compound	cell volume V (experimental) [Å³]
LaBiPt (F-43m, 12 atoms per cell)	323.8
LuPd (Pm-3m, 2 atoms per cell, diffraction)	39.83
Sr3ZnIrO6 (R-3c, hexagonal axes, Z = 6, powder X-ray diffraction)	902.4
C12H8Cl2FeO4S8 (P-1, Z = 2, 170 K, diffraction)	995.6
TbMn6Sn6 (hexagonal HfFe6Ge6 type, P6/mmm, Z = 1, single crystal, single-crystal X-ray diffraction)	239
CaH18C4O8Cl2 (C2/c, 132 atoms per cell, 293 K, diffraction)	1252
BiRh (P63/mmc, Z = 2, diffraction)	82.2
BW2 (C16, I4/mcm, 12 atoms per cell)	147.1
CaCu3Ti4O12 (cubic A-site-ordered perovskite, Im-3, Z = 2, 290 K, neutron powder diffraction)	403.7
TiH8C4NO10 (P6422, 72 atoms per cell, 298 K, diffraction)	755.5
Re (P63/mmc, 2 atoms per cell, powder X-ray diffraction)	29.41
Tb5C2Br9 (P21/c, Z = 4, 293 K, diffraction)	1834
NaO (P-62m, 12 atoms per cell, diffraction)	148.9
Mo3H15C3S4N3 (P-1, 56 atoms per cell, 173 K, diffraction)	620
Y2HfS5 (Pnma, Z = 4, diffraction)	638.9
C60 (2D-R rhombohedral polymer, R-3m, hexagonal axes, Z = 3, polymerised at 5 GPa, 773 K, X-ray diffraction)	1811
TmBi2BrO4 (P4/mmm, 8 atoms per cell, diffraction)	135.6
VBiO4 (Pbcn, Z = 4, diffraction)	324.3
YCu3Co4O12 (cubic AA'3B4O12-type perovskite, Im-3, 40 atoms per cell)	360.9
FeSi2 (tetragonal, P4/mmm, 3 atoms per cell)	36.94
RbNb2BiO7 (Pmc21, Z = 2, 295 K, powder XRD)	325.6
LaCo12B6 (SrNi12B6 type, R-3m, hexagonal axes, 57 atoms per cell, 300 K)	589.7
C3H2O (P-1, 48 atoms per cell, diffraction)	535
Rb3Ge4Au (Pmmn, Z = 2, diffraction)	522.9